DFT results

r²SCAN+U + SOC predicts that InTiF5 in Immm has a S_undoped(900 K) with DOS scattering of 880 μV K⁻¹.

GGA-PBEsol gives Rh4NiAuZn6 in I4/mmm an E_form of -0.34 eV/atom.

r²SCAN predicts that In6 Ir1 O12 in No. 148 has a C11 of 246 GPa, a C12 of 137 GPa, a C13 of 124 GPa, a C33 of 268 GPa, a C44 of 77.3 GPa and a C14 of -16.6 GPa.

SevenNet-0 (machine-learned potential) gives CoPtNi2Ge2 in P4mm (remark: without LO-TO splitting) a highest phonon wavenumber at q = 0 (without LO–TO splitting) of 296 cm⁻¹.

r²SCAN predicts that Y2AuSn in P21/m has a ħω_p (intraband, unscreened) of 3.05 eV, a minimum principal-axis bare plasma energy ħω_p,min of 2.11 eV, a lowest plasmon energy of 12.99 eV, a LSPR quality factor −ε′/ε″ (λ = 633 nm) of 0.06, a solar energy absorption of an opaque layer of 50 % and a luminous transmittance T_lum for a 10 nm thin film of 34 %.

r²SCAN+U shifted to the HSE06 gap predicts that Cr1 Ir1 O6 Sn1 in No. 102 has a RI at 589 nm (polarization ⊥ c) of 2.93 and a refractive index n in the crystallographic c direction at λ = 589 nm of 3.49.

PBEsol+DMFT predicts that Cr substituting for Cd in stannite Cu2CdGeSe4 in I-42m (1 in 4) has a largest long-lived d-shell local moment in the paramagnetic state of 4.583 μB and a maximum short-time (τ = 0) d-shell moment of 4.633 μB.

Boltzmann equation in r²SCAN+rVV10 gives BeGeAs2 in I-42d an off-diagonal share of the lattice thermal conductivity at 300 K from r2SCAN Boltzmann transport of 0.29 %, a max/min LTC anisotropy at 300 K (DFT-r2SCAN + BTE) of 1.04, a worst-direction phonon thermal conductivity kph at 300 K (Boltzmann transport, r2SCAN) of 45.95 W/(m K), a mean relative phonon linewidth at 300 K (BTE, r2SCAN) of 0.24 % and an average lattice thermal conductivity at 300 K (r2SCAN+rVV10) of 47.1 W/(m K).

PET-OMAD-S (machine-learned potential) predicts that Cl6 Cs2 In1 Li1 in No. 225 has a V/N of 26.7 A^3/atom. When Cl6 Cs2 In1 Li1 (R-3m) is measured, the volume is 28.02 Å³/atom (diffraction).

r²SCAN with HSE06 band edges gives a sulfur-for-fluorine substitution in α-potassium bifluoride (remark: further charges may be stable) an unpaired electron number in the q = +3 state of 0.00, an unpaired electron number in the q = +2 state of 1, an unpaired electron number in the q = +1 state of 0.00, an unpaired electron number in the q = 0 state of 1 and an unpaired electron number in the q = -1 state of 0.00.

r²SCAN gives Y6ScInN8 in P2/m a V/N of 14.0 A^3/atom.

r²SCAN+rVV10 gives Cs2 S1 Sb2 Sc2 in No. 139 a resistivity–mean free path product along the worst axis of 233 ×10⁻¹⁶ Ω m².